Simulation summary

crystal & space group & case & experiment & theory & remark & result \\
\hline
monoclinic SrGa$_2$O$_4$ (strontium gallium oxide) & No. 14 & - & - & r²SCAN & - & mean Sr on-site force constant 106 N/m; mean Ga on-site force constant 381 N/m; mean O on-site force constant 231 N/m \\
orthorhombic MoPt$_2$Si$_3$ (molybdenum platinum silicide) & No. 26 & - & - & r²SCAN & - & volume-normalized absorption cross section of a small nanosphere in water (400–700 nm) 8.5 μm²/μm³; volume-normalized absorption cross section of a small nanosphere in water (700–1350 nm) 4.5 μm²/μm³ \\
monoclinic ordered Sr$_3$Sb$_{0.5}$P$_{1.5}$ & No. 11 & - & - & r²SCAN with spin–orbit coupling & The undoped crystal's own electrons and holes change the coefficient by 10 μV/K or more up to 10¹⁸ per cm³ at 900 K, and the second set's often at heavier doping and lower temperature too. Those values hang on the gap, and on giving electrons and holes the same relaxation time. r2SCAN usually makes a gap too narrow. HSE06 gives these bands a gap of 1.28 eV & Seebeck coefficient along the maximum-conductivity direction at zero doping and T = 600 K 623 μV/K; Seebeck coefficient along the maximum-conductivity direction at zero doping and T = 900 K 461 μV/K; 600 K undoped thermopower along the axis of second-highest σ -1058 μV/K; 900 K undoped thermopower along the axis of second-highest σ -770 μV/K; thermopower S at 600 K (undoped, direction of third-highest electrical conductivity) -1064 μV/K; thermopower S at 900 K (undoped, direction of third-highest electrical conductivity) -787 μV/K \\
orthorhombic CuRb$_2$Br$_2$Cl$_2$(100) slab & No. 64 & top layer Br, then Rb & - & r²SCAN+rVV10 & - & average surface stress (f$_{xx}$ + f$_{yy}$)/2 (positive in tension) 0.1 N/m \\
V4CrMo5 & Amm2 & - & - & r²SCAN & - & N(E) within ~0.4 eV of E$_F$ 0.656 states/eV per atom; highest Γ-point phonon frequency of the simulation cell 306.2 cm^-1; ΔE$_{mix}$ vs. I4/mmm V$_2$Cr$_3$ and I4/mmm V$_2$Mo$_3$ 20.86 meV/atom \\
trigonal Ra$_3$Sc$_2$UO$_9$ (radium scandium uranium oxide) & No. 164 & - & - & r²SCAN shifted to the HSE06 gap & - & direct absorption edge (α = 1 μm⁻¹) 4.36 eV; calculated offset of the absorption onset above the band gap 0.90 eV; direct absorption edge (α = 10 μm⁻¹) 4.60 eV; direct absorption coefficient at 589 nm 0.00 per μm; ideal solar cell efficiency for a 0.5 μm thick absorber with direct absorption only 0.5 % \\
MgZr3N4 & I4/mmm & - & - & r²SCAN & without LO-TO splitting & top zone-centre optical mode 548 cm^-1 \\
rhombohedral GeF$_3$ & No. 148 & - & - & r²SCAN & - & volume per atom 13.6 Å3/atom \\
cubic LuRa$_2$PoO$_6$ & No. 225 & - & - & r²SCAN & - & principal EFG component V$_{zz}$ at the Ra site 0.00 ×10²¹ V/m²; principal EFG component V$_{zz}$ at the O site 7.53 ×10²¹ V/m²; EFG asymmetry parameter η at the O site 0.00; absolute value of the nuclear quadrupole coupling constant of oxygen 4.66 MHz; highest-frequency O NQR line 1.40 MHz \\
Ag2CdSiS4 & Pmn21 & electrons & - & r²SCAN with spin–orbit coupling & - & Seebeck coefficient (1e+18 cm⁻³ doping, 900 K) -449 μV/K; Seebeck coefficient (1e+19 cm⁻³ doping, 900 K) -256 μV/K; Seebeck coefficient (1e+20 cm⁻³ doping, 900 K) -99 μV/K \\
montroydite (HgO) & - & free carriers (electrons) & - & HSE06 with spin–orbit coupling & - & Seebeck coefficient (1e+18 cm⁻³ doping, 600 K) -641 μV/K; Seebeck coefficient (1e+19 cm⁻³ doping, 600 K) -443 μV/K; Seebeck coefficient (1e+20 cm⁻³ doping, 600 K) -245 μV/K; Seebeck coefficient (1e+21 cm⁻³ doping, 600 K) -66 μV/K \\
tetragonal intermetallic MgZr$_2$In & No. 139 & - & - & r²SCAN & - & 450 nm reflectance 48 %; 550 nm reflectance 48 %; 633 nm reflectance 48 %; 650 nm reflectance 49 % \\
SrNiO2 & Cmcm & - & volume 14.34 Å³/atom (diffraction) & GGA-PBEsol & - & volume per atom 13.0 Å3/atom \\
orthorhombic GaAlS$_3$ (gallium aluminum sulfide) & No. 36 & at T = 300 K & - & r²SCAN+rVV10 & - & upper cut-off frequency enclosing 50% of the integrated spectral thermal conductivity κ(ω) for 100 nm grains 90 cm^-1; upper cut-off frequency enclosing 90% of the integrated spectral thermal conductivity κ(ω) for 100 nm grains 181 cm^-1 \\
CrIr3 & Pm-3m & Pt substituting for Cr, 11.1% Pt & - & r²SCAN & - & N(E) within ~0.4 eV of E$_F$ 0.756 states/eV per atom; spin polarization near E$_F$ 24.94 %; cell spin magnetic moment 11.46 μB; maximum spin magnetic moment on a single atom 2.466 μB \\
trigonal Nb$_3$SIBr$_3$Cl$_3$ & No. 156 & - & - & r²SCAN+rVV10 & - & Bader partial charge averaged over Nb sites 1.58 e; Bader partial charge averaged over S sites -0.86 e; Bader partial charge averaged over I sites -0.45 e; Bader partial charge averaged over Br sites -0.57 e; Bader partial charge averaged over Cl sites -0.58 e \\
Si(110) on an InGaSb$_2$(100) [zincblende (110)] substrate & - & - & - & r²SCAN+rVV10 & - & work per unit area to separate the interface into two free surfaces 1.59 J m⁻²; shortest interatomic distance across the interface 2.39 Å; interface dipole potential 0.58 eV \\
monoclinic Rb$_2$Pu$_2$SnSe$_6$ (rubidium plutonium tin selenide) & No. 12 & - & - & r²SCAN+rVV10 & - & ⟨V$_{Bader}$⟩(Rb) 29.6 Å3; ⟨V$_{Bader}$⟩(Pu) 21.7 Å3; ⟨V$_{Bader}$⟩(Sn) 17.6 Å3; ⟨V$_{Bader}$⟩(Se) 37.9 Å3 \\
rhombohedral Sc$_8$C$_3$OS$_4$ & No. 166 & - & - & r²SCAN & - & principal EFG component V$_{zz}$ at the C site -0.20 ×10²¹ V/m²; EFG asymmetry parameter η at the C site 0.64; principal EFG component V$_{zz}$ at the O site -0.41 ×10²¹ V/m²; EFG asymmetry parameter η at the O site 0.00; absolute value of the nuclear quadrupole coupling constant of oxygen 0.252 MHz; highest-frequency O NQR line 0.076 MHz \\
GaAs(100)/GaP(100) heterostructure, fit 2 & - & - & - & HSE & - & valence band step from GaP to GaAs 0.51 eV \\
triclinic C$_6$H$_{12}$O$_2$ & No. 2 & Cl$_{O}$, chemical potentials from equilibrium with the compound's decomposition products, position 2i, (x, y, z) = (0.37, 0.2, 0.49) & - & r²SCAN+rVV10 with HSE06 band edges & - & ΔE$_f$(q = 0) with the Fermi energy at the VBM 2.23 eV; ΔE$_f$(q = -1) with the Fermi energy at the VBM 7.69 eV \\
trigonal Mo$_2$VS$_5$Se & No. 156 & - & - & r²SCAN+D3(BJ) & - & magnetization M 0.10 μB per atom \\
aluminum silicon hafnium tantalum oxide glass (Al$_{0.43}$Si$_{0.21}$Hf$_{0.18}$Ta$_{0.18}$O$_{1.875}$) & - & - & - & r²SCAN+rVV10 & a learned potential made the glass; this method failed its lab check; its conductivities tend to be low & κ$_{AF}$(600 K) 0.979 W/(m K) \\
monoclinic InSnF$_3$ (indium tin fluoride) & No. 8 & (31$\bar{1}$) face & - & r²SCAN+rVV10 & perhaps lowered by a distortion & surface energy per unit area 0.32 J m⁻² \\